formula & space group & theory & Mn²⁺ photoluminescence (PL) energy [eV] \\
\hline
Sr$_6$CdZr(BO$_3$)$_6$ & R$\bar{3}$ & a hybrid's calculation of manganese's light (HSE06 ΔSCF on r2SCAN+U's structure, scaled to measurement) & 2.14 \\
BaZnP2O7 & P-1 & a hybrid's calculation of manganese's light (HSE06 ΔSCF on r2SCAN+U's structure, scaled to measurement) & 1.778 \\
K$_3$Ca$_2$SbO$_6$ & C2/m & a hybrid's calculation of manganese's light (HSE06 ΔSCF on r2SCAN+U's structure, scaled to measurement) & 1.869 \\
NaCa4AlSn3Te4O24 & P312 & a hybrid's calculation of manganese's light (HSE06 ΔSCF on r2SCAN+U's structure, scaled to measurement) & 2.47 \\